Calculated properties

K6Hf2TiTe6Cl3 (space group P-31m, trigonal)
functional: r²SCAN+rVV10
formation energy: -1.5 eV/atom

Sn2PbSi (space group P-6m2, hexagonal)
functional: DFT (r2SCAN)
formation energy: 0.2 eV/atom

Tl3VSe4 (space group I-43m)
functional: DFT (PBEsol)
formation energy: -0.5 eV/atom

Ta3Mo13 (space group Amm2, orthorhombic)
functional: DFT (r2SCAN)
formation energy: -0.1 eV/atom

Nb3Te3Se (space group P63/m, hexagonal), randomly mixed alloy
functional: r²SCAN+rVV10
formation energy: -0.7 eV/atom

Hf2Rh (space group I4/mmm, tetragonal)
functional: DFT (r2SCAN)
formation energy: -0.6 eV/atom
measured: Hf2Rh (Fd-3m): formation enthalpy -201 kJ/mol

lead aluminate (space group P1, triclinic)
functional: DFT (r2SCAN)
formation energy: -2.7 eV/atom

CsPuI6 (space group P-1)
functional: r²SCAN+U
formation energy: -1.1 eV/atom